Simulation summary

Task: estimate the PET-OMat-S (machine-learned potential) result for Al<sub>5</sub>Pt in P-3m1, #164 (keeping the NiAl<sub>5</sub> lattice) (remark: without LO-TO splitting).
Answer: top optical phonon 383 cm⁻¹

Q: What does r2SCAN give for CsAgThTe3 in Cmcm?
A: The density is 6.19 g/cm³, the energy above competing phases is -59 meV/atom and the cohesive energy is 3.95 eV/atom.

Q: What does r2SCAN give for Sc6NiGe2 in P-62m?
A: The resistivity times mean free path along worst axis is 57.1 ×10⁻¹⁶ Ω m² and the spin polarisation of current is 5 %.

Q: What does r²SCAN+U give for Li<sub>3</sub>Mn<sub>2</sub>HP<sub>4</sub>O<sub>14</sub> in P1, #1?
A: The energy of formation is -2.41 eV per atom.

Task: estimate the r2SCAN result for T2-Al<sub>2</sub>MgC<sub>2</sub> in P-3m1, #164.
Answer: electron Frohlich coupling 0.745, electron polaron binding 55 meV, electron polaron mass 0.43 m_e, hole Frohlich coupling 1.09, hole polaron binding 81 meV and hole polaron mass 0.85 m_e

Q: What does r2SCAN give for a neutral Pt vacancy in Co2Pt3 in I4/mmm?
A: The change of the net moment by a vacancy is -0.11 μB.

Task: estimate the r²SCAN+rVV10 with HSE06 band edges result for Sc2Te3 (001) on top of RbLaS2 (10-14).
Answer: valence offset (film less substrate) 1.93 eV and conduction offset (film less substrate) -1.17 eV

Task: estimate the r²SCAN+rVV10 result for Ba<sub>6</sub>AsP<sub>2</sub>N in P2<sub>1</sub>/c, #14.
Answer: electron density of states mass 0.33 m_e, effective density of conduction states at 300 K 4.7e+18 per cm³, distance to the next conduction band 0.60 eV, hole mass 1.4 m_e, hole density of states mass 2.8 m_e and effective density of valence states at 300 K 1.2e+20 per cm³

Q: What does r2SCAN give for Rh<sub>2</sub>MgSe<sub>4</sub> in Fd-3m, #227?
A: The electrons per atom (filled shells, Rh 4d) is 7.9, the band centre from the valence band top (filled shells, Rh 4d) is -2.21 eV, the electrons per atom (filled shells, Se 4p) is 4.6 and the band centre from the valence band top (filled shells, Se 4p) is -3.11 eV.

Task: estimate the r2SCAN result for AlSi3C3N in P3m1.
Answer: volume 10.4 Å³ per atom

Q: What does r²SCAN+rVV10 give for Tl<sub>8</sub>TeCl<sub>6</sub> in R-3, #148?
A: The field gradient Vzz (Te) is 15.6 ×10²¹ V/m², the field gradient's asymmetry (Te) is 0.00, the field gradient Vzz (Cl) is -2.86 ×10²¹ V/m², the field gradient's asymmetry (Cl) is 0.85, the quadrupole coupling size (Cl) is 5.64 MHz and the highest NQR line (Cl) is 3.15 MHz.

Task: estimate the r²SCAN+rVV10 result for the Pm-3m AuZn(110)/F-43m GaSb(110) interface (remark: this method failed a lab check: work of separation).
Answer: work of separation 1.08 J/m²

Task: estimate the MACE-MPA-0 (machine-learned potential) result for SnMn4Se2Te3 in I-4m2.
Answer: energy of formation -0.24 eV per atom

Q: What does r²SCAN+rVV10 give for C<sub>5</sub>H<sub>10</sub>N<sub>2</sub>O<sub>2</sub> in P2<sub>1</sub>/c, #14?
A: The electrons per atom (filled shells, C 2p) is 2.6, the band centre from the valence band top (filled shells, C 2p) is -4.44 eV, the electrons per atom (filled shells, H 1s) is 0.6, the band centre from the valence band top (filled shells, H 1s) is -5.28 eV, the electrons per atom (filled shells, O 2p) is 4.7 and the band centre from the valence band top (filled shells, O 2p) is -2.70 eV.

Q: What does r2SCAN give for Ba2MgIn in Cmcm?
A: The shear modulus is 13.2 GPa, the Young's modulus is 33.0 GPa, the Poisson ratio is 0.25, the density is 4.44 g/cm³, the hydrostatic bulk modulus is 22.3 GPa and the universal anisotropy index is 0.69.

Task: estimate the r2SCAN result for Ni<sub>3</sub>Sb<sub>2</sub>Se<sub>2</sub> in C2/m, #12.
Answer: permittivity at 633 nm (ε1) -6.0 and permittivity at 633 nm (ε2) 21

Q: What does r²SCAN+rVV10 give for CsLi2Cd2Cl7 in I4/mmm?
A: The energy above hull is 16 meV/atom, the cohesive energy is 3.15 eV/atom and the density is 3.62 g/cm³.

Task: estimate the HSE06 result for a substitutional F impurity at the O site in trilithium niobate (Li<sub>3</sub>NbO<sub>4</sub>) in P2/c, #13 (Wyckoff site 4g, x = 0.26, y = 0.14, z = 0.02) (remark: further charges may be stable).
Answer: transition level above valence band (+1/-1) 4.18 eV and transition level below conduction band (+1/-1) 1.30 eV

Q: What does r²SCAN+rVV10 with HSE06 band edges give for a Fm-3m Rb<sub>2</sub>Se(110)/Fd-3m MgAl<sub>2</sub>O<sub>4</sub>(110) stack?
A: The valence offset (film less substrate) is 1.63 eV and the conduction offset (film less substrate) is -3.01 eV.

Q: What does HSE06 give for Y2Hf2O5Se2 in I4/mmm?
A: The calculated band gap is 3.08 eV.

Task: estimate the r2SCAN result for Y<sub>3</sub>CBi in Cmcm, #63.
Answer: bulk modulus 74 GPa

Task: estimate the r2SCAN result for Al<sub>3</sub>CsP<sub>6</sub>O<sub>20</sub> in Aea2, #41.
Answer: hole mass (along c) 3.3 m_e, hole mass (along a) 5.9 m_e and hole mass (along b) 9.2 m_e

Q: What does r2SCAN give for Pd<sub>6</sub>LaSi<sub>3</sub> in P2<sub>1</sub>/m, #11?
A: The density is 8.53 g/cm³, the energy above competing phases is 118 meV/atom, the cohesive energy is 4.95 eV/atom and the states at Fermi level is 0.43 per eV per atom.

Q: What does r2SCAN give for Mg<sub>9</sub>La<sub>2</sub>Sr in R-3m, #166?
A: The mean Bader basin volume (Sr) is 23.9 Å³, the mean Bader basin volume (La) is 32.2 Å³ and the mean Bader basin volume (Mg) is 27.8 Å³.

Task: estimate the HSE06 result for Na<sub>3</sub>BrI<sub>2</sub>(110) surface in I4/mmm, #139 (thickness t = 15.7 Å).
Answer: surface ionization energy 6.74 eV

Task: estimate the HSE06 result for wurtz-stannite ZnAg<sub>2</sub>SiS<sub>4</sub>.
Answer: electronic permittivity 5.42, refractive index 2.33, birefringence 0.087, reflectance below the gap 0.159 and electronic polarisability 23.6 Å³ per formula unit

Q: What does r2SCAN give for GaCoMn<sub>2</sub> in Imm2, #44?
A: The calculated band gap is 0.00 eV.
In experiments on GaCoMn2 (F-43m), the band gap is 0 eV (metallic, no gap).

Q: What does r²SCAN+U give for Cd<sub>3</sub>CuO<sub>4</sub> in Pmma, #51?
A: The shear modulus is 49 GPa and the Young's modulus is 133 GPa.

Task: estimate the r²SCAN+rVV10 result for BiAgYb in P6<sub>3</sub>mc, #186.
Answer: states at the Fermi level 0.18 per eV per atom

Q: What does r2SCAN give for Ca3Pd4Si4 in Immm?
A: The energy of formation is -0.81 eV per atom.

Q: What does r2SCAN give for Mg3Au2Bi in P4/mmm?
A: The width of hyperbolic range is 0.00 eV and the mean interband ε2 from 800 to 2500 nm is 40.

Task: estimate the r2SCAN result for an isolated Cu solute atom in Ru<sub>7</sub>Ta in P-6m2, #187 (remark: it replaces Ru; with a chemical potential of 0.0 eV for the replaced atom).
Answer: heat of solution from its element 0.40 eV